When Rb2Ni5Se5 [I4/m, no. 87] (double counting: fixed, kelvin: 600) is calculated with PBEsol+DMFT at 600 K with a fixed double counting, the magnetic-ion share of the DMFT DOS at the gap edge where that share is smaller (0 if gapless or if a wide band sets the gap) is 0.0 % and the electronic heat capacity coefficient by DMFT is 72 mJ/(mol K²).
We ran PBEsol+DMFT at 600 K on LaFeBr [P-3m1, no. 164] (double counting: following, kelvin: 600) and found that its magnetic-ion share of the DMFT DOS at the gap edge where that share is smaller (0 if gapless or if a wide band sets the gap) is 0.0 % and its electronic heat capacity coefficient by DMFT is 19.2 mJ/(mol K²).
We ran PBEsol+DMFT at 600 K on cubic perovskite LaNiO3 (double counting: following, kelvin: 600) and found that its magnetic-ion share of the DMFT DOS at the gap edge where that share is smaller (0 if gapless or if a wide band sets the gap) is 0.0 % and its electronic heat capacity coefficient by DMFT is 7.5 mJ/(mol K²). When LaNiO3 (R-3c) is measured, the Sommerfeld coefficient is 11.7 mJ/(mol K²) (on a single crystal).
When CsNi3Se4 [P6/mmm, no. 191] (double counting: fixed, kelvin: 600) is calculated with PBEsol+DMFT at 600 K with a fixed double counting, the magnetic-ion share of the DMFT DOS at the gap edge where that share is smaller (0 if gapless or if a wide band sets the gap) is 0.0 % and the electronic heat capacity coefficient by DMFT is 14.4 mJ/(mol K²).
When NiCoSe2 [P-3m1, no. 164] (double counting: fixed, kelvin: 600) is calculated with PBEsol+DMFT at 600 K with a fixed double counting, the magnetic-ion share of the DMFT DOS at the gap edge where that share is smaller (0 if gapless or if a wide band sets the gap) is 0.0 % and the electronic heat capacity coefficient by DMFT is 18.4 mJ/(mol K²).
We ran PBEsol+DMFT at 600 K with a fixed double counting on Co5S8 [F-43m, no. 216] (double counting: fixed, kelvin: 600) and found that its magnetic-ion share of the DMFT DOS at the gap edge where that share is smaller (0 if gapless or if a wide band sets the gap) is 0.0 % and its electronic heat capacity coefficient by DMFT is 36 mJ/(mol K²).
When VSeS [P2_1/m, no. 11] (double counting: fixed, kelvin: 600) is calculated with PBEsol+DMFT at 600 K with a fixed double counting, the magnetic-ion share of the DMFT DOS at the gap edge where that share is smaller (0 if gapless or if a wide band sets the gap) is 0.0 % and the electronic heat capacity coefficient by DMFT is 17.4 mJ/(mol K²).
We ran PBEsol+DMFT at 600 K on NaLaRu2O6 [R32] (double counting: following, kelvin: 600) and found that its magnetic-ion share of the DMFT DOS at the gap edge where that share is smaller (0 if gapless or if a wide band sets the gap) is 0.0 % and its electronic heat capacity coefficient by DMFT is 45 mJ/(mol K²).
When Ruddlesden-Popper Sr3Mo2O7 (double counting: following, kelvin: 600) is calculated with PBEsol+DMFT at 600 K, the magnetic-ion share of the DMFT DOS at the gap edge where that share is smaller (0 if gapless or if a wide band sets the gap) is 0.0 % and the electronic heat capacity coefficient by DMFT is 36 mJ/(mol K²).
We ran PBEsol+DMFT at 600 K on perovskite CaNbO3 and found that its magnetic-ion share of the DMFT DOS at the gap edge where that share is smaller (0 if gapless or if a wide band sets the gap) is 0.0 % and its electronic heat capacity coefficient by DMFT is 7.5 mJ/(mol K²).
We ran PBEsol+DMFT at 600 K on Li2RhO3 (lithium rhodate(IV)) [C2/m, no. 12] (double counting: following, kelvin: 600) and found that its magnetic-ion share of the DMFT DOS at the gap edge where that share is smaller (0 if gapless or if a wide band sets the gap) is 0.0 % and its electronic heat capacity coefficient by DMFT is 30.6 mJ/(mol K²).